| formula | space group | theory | calculated min. direct gap [eV] | expt. |
|---|---|---|---|---|
| PbSn3Te4 | Pm-3m | HSE | 0.21 | - |
| Sr2SiS4 | P2_1/m | HSE | 4.17 | band gap = 4.35 eV (monoclinic P21/m, powder, diffuse reflectance) |